Simulation summary

## HfZrPt6 [P63/mmc]
r2SCAN results
ε1 at 633 nm: 18
ε2 at 633 nm: 30

## BaPd(IO3)4 [P1]
HSE06+D3 results
calculated VBM–CBM gap: 3.94 eV
observed: band gap 1.97 eV (UV-vis diffuse reflectance)

## TcNi [No. 141]
r2SCAN results
ρ: 10.52 g/cm^3
decomposition energy ΔEd (compound minus competing phases): 92 meV/atom
cohesive energy: 5.44 eV atom⁻¹
total density of states (TDOS) at EF: 0.93 per eV per atom

## ordered Cd₀.₈Zn₀.₂S [No. 160], fluorine atom occupying a sulfur lattice site (FS), 3a site at x = 0, y = 0, z = 0.65, growth conditions giving the lowest defect formation energy
r2SCAN with HSE06 band edges results
remark: further charges may be stable
formation energy (EF = Eg/2): 0.37 eV